First-principles data

wurtzite cadmium selenide, uniaxially strained by +1.2% along [11̄00] by HSE06 → calculated E_g (direct) 1.504 eV, hole eff. mass (directional harmonic avg.) 0.331 m_e, ΔE vs. the undeformed cell 0.600 meV/atom, axial stress under uniaxial loading (tensile positive) 0.556 GPa; vs experimental value: unstrained CdSe (P63mc): band gap 1.73 eV (bulk), hole mass 0.6 m_e (density-of-states)
NiCaO₂ (P4/mmm, no. 123) by HSE06 (remark: doubtful) → calculated E_g (direct) 2.558 eV
strontium hexafluoroplumbate (R3̄, no. 148) by HSE06 → calculated E_g (direct) 5.180 eV
hafnium ditelluride (P6₃mc, no. 186), under biaxial strain of +1.6% in the (0001) plane by HSE12 → calculated E_g (direct) 1.339 eV
AlBN₂ (Pm, no. 6), uniaxially strained by +2% along [100] by HSE06 → calculated E_g (direct) 4.276 eV
C₄Cl₃CoO₄Pb (R3, no. 146) by rev-vdW-DF2 → calculated E_g (direct) 1.671 eV
Ag2PbO2 (C2/c), -1.2% biaxial strain in the (010) plane by HSE06 → calculated E_g (direct) 2.686 eV
NbScCa₂O₆ (Fm3̄m, no. 225), same cell size and shape as Sr₂ScNbO₆ by SCAN+rVV10 → calculated E_g (direct) 3.222 eV
CsAuTe2Se (C2/c), (100) surface, 9.7 Å film by HSE06 → calculated E_g (direct) 1.022 eV
CaRb₂Cl₂Br₂ (I4/mmm, no. 139) by HSE06 → calculated E_g (direct) 5.840 eV
hexagonal gallium telluride, at p = 8 GPa by HSE06+D3(BJ) (remark: doubtful) → calculated E_g (direct) 1.979 eV; vs experimental value: GaTe (P63/mmc): smallest direct gap 1.45 eV (film, optical transmission)
monoclinic aluminum niobate, uniaxially strained by -1.5% along [010] by PBE0+SOC → calculated E_g (direct) 6.200 eV
Cd₂Mg₂S₃Te (P3m1, no. 156) by r2SCAN+D3(BJ) → calculated E_g (direct) 0.665 eV
MgCaRb₂Sb₂ (P4̄m2, no. 115), uniaxially strained by -1% along [001] by r²SCAN → calculated E_g (direct) 1.696 eV
RhBiBr₆ (C2, no. 5), freestanding sheet, 2L by HISS → calculated E_g (direct) 3.196 eV
γ-yttrium disilicate by mBJ → calculated E_g (direct) 7.208 eV
AlAuS₂ (R3̄m, no. 166) by r2SCAN+D4 → calculated E_g (direct) 2.464 eV
AlCdF₅ (Immm, no. 71) by HSE06 → calculated E_g (direct) 7.090 eV
ordered Sc₀.₅In₀.₅N (R3̄m, no. 166), at p = 3 GPa by DD-RSH-CAM → calculated E_g (direct) 3.683 eV
ZrSrBaS₄ (P2₁/m, no. 11) by MS1 → calculated E_g (direct) 2.917 eV
HgPbNa₂Cl₆ (R3, no. 146), uniaxially strained by +0.75% along [11̄00] by HSEsol+SOC → calculated E_g (direct) 3.540 eV
Zn₃MgSeTe₃ (P3m1, no. 156), same cell size and shape as MgCd₃SeTe₃ by M06-SX → calculated E_g (direct) 1.260 eV, hole eff. mass (directional harmonic avg.) 0.281 m_e
WCl6 (R-3), at 6 GPa by DD-RSH-CAM → calculated E_g (direct) 2.502 eV
CaNa₂SbH (P4/mmm, no. 123) by rev-vdW-DF2 → calculated E_g (direct) 1.426 eV
AlGa₂PAs₂ (Imm2, no. 44), -3% (010) biaxial strain, out-of-plane dimension fixed by HSE06@PBE → calculated E_g (direct) 1.942 eV
Zn₂HgMgTe₄ (P3m1, no. 156), -3% (0001) biaxial strain, out-of-plane dimension fixed by PBE0 → calculated E_g (direct) 2.079 eV, ΔE vs. the undeformed cell 18.86 meV/atom, average in-plane normal stress (+ tensile, − compressive) -3.384 GPa
Sb₂Se₂Te (R3̄m, no. 166), +2% uniaxial deformation along [0001], cell otherwise fixed by r2SCAN+D4 → calculated E_g (direct) 0.712 eV
ZrCaN₂ (R3̄m, no. 166) by HSEsol → calculated E_g (direct) 2.075 eV
Hg₃Pb₂Te₅ (I4̄m2, no. 119), same cell size and shape as Cd₂Hg₃Te₅ by HSE06 → calculated E_g (direct) 1.114 eV
Zn₃Hg₂Be₂Te₇ (R3m, no. 160) by PBEsol → calculated E_g (direct) 0.520 eV
YLa₃S₆ (P3m1, no. 156) by rev-vdW-DF2 → calculated E_g (direct) 2.242 eV
Ga₃NAs₂ (I4̄m2, no. 119), +1.6% (001) biaxial strain, out-of-plane dimension fixed by HSE06 → calculated E_g (direct) 0.257 eV